* Eu2P3N7 (P-421m): r2SCAN meta-GGA convex hull distance ΔE_hull 0.0 meV/atom, energy of cohesion 5.04 eV atom⁻¹, total density of states (TDOS) at EF 0.14 per eV per atom, band value of the electronic specific heat coefficient 4.1 mJ/(mol K²), mass per unit volume 5.80 g/cc
* monoclinic Mo2Br7Cl (Cm): PBEsol+DMFT γel 46.68 mJ/(mol K²)
* tetragonal Ti-Mn-Bi compound Ti4MnBi2 (I4/mcm): r2SCAN+DMFT at 600 K with a fixed double counting magnetic-ion contribution to the states at the poorer edge of the DMFT gap (0 if there is no gap or a wide band sets it) 0.00 %, electronic heat capacity coefficient by DMFT 27.58 mJ/(mol K²); vs measured: Sommerfeld coefficient = 56.98 mJ/(mol K²) (above the magnetic order at 1.9 K, from 10 to 18 K, from the heat capacity, on a single crystal)
* monoclinic La-Cu-Ga compound La5Cu2Ga5 (C2/m): r2SCAN meta-GGA convex hull distance ΔE_hull 78 meV/atom, energy of cohesion 3.99 eV atom⁻¹, total density of states (TDOS) at EF 0.77 per eV per atom, band value of the electronic specific heat coefficient 21.7 mJ/(mol K²), mass per unit volume 6.46 g/cc
* hexagonal Dy6CoTe2 (dysprosium cobalt telluride) (P-62m): r2SCAN+rVV10 total density of states (TDOS) at EF 0.80 per eV per atom, band value of the electronic specific heat coefficient 17.01 mJ/(mol K²), mass per unit volume 9.23 g/cc, total magnetization excluding 4f moments 2.22 μB per formula unit, SOC-corrected formation energy -0.756 eV atom⁻¹
* tetragonal CaSeO4 (I41/a): r2SCAN meta-GGA phonon entropy at 50 K 6.0 J/(mol K), phonon entropy at 100 K 26.4 J/(mol K), phonon entropy at 200 K 73.2 J/(mol K), phonon entropy at 298 K 112.8 J/(mol K), phonon entropy at 600 K 199.2 J/(mol K), phonon entropy at 1000 K 271.2 J/(mol K)
* tetragonal Ta-Co compound TaCo3 (I4/mmm): PBEsol+DMFT γel 27.184 mJ/(mol K²)
* amorphous tungsten-boron (76 at.% W and 24 at.% B): r2SCAN meta-GGA (remark: a learned potential made the glass) S_vib at T = 300 K 3.66 k_B per atom, zero-point vibrational energy (ZPVE) 43.9 meV/atom
* hexagonal Lu-Ni-Ga compound LuNiGa (P-6m2): PBEsol+DMFT γel 5.322 mJ/(mol K²)
* tetragonal Ba2MnO4 (barium manganese oxide) (I4/mmm): r2SCAN+U constant-volume heat capacity at 50 K 28.0 J/(mol K), constant-volume heat capacity at 100 K 70.7 J/(mol K), constant-volume heat capacity at 200 K 124.6 J/(mol K), constant-volume heat capacity at 298 K 147.0 J/(mol K), constant-volume heat capacity at 600 K 166.6 J/(mol K), constant-volume heat capacity at 1000 K 171.5 J/(mol K)
* tetragonal La-Sc-Mg compound La5ScMg2 (I4/mmm): r2SCAN meta-GGA convex hull distance ΔE_hull 94 meV/atom, energy of cohesion 3.37 eV atom⁻¹, total density of states (TDOS) at EF 1.19 per eV per atom, band value of the electronic specific heat coefficient 22.48 mJ/(mol K²), mass per unit volume 4.99 g/cc
* tetragonal La-Cu compound LaCu4 (I-4m2): r2SCAN meta-GGA convex hull distance ΔE_hull 8 meV/atom, energy of cohesion 4.04 eV atom⁻¹, total density of states (TDOS) at EF 0.45 per eV per atom, band value of the electronic specific heat coefficient 5.30 mJ/(mol K²), mass per unit volume 7.88 g/cc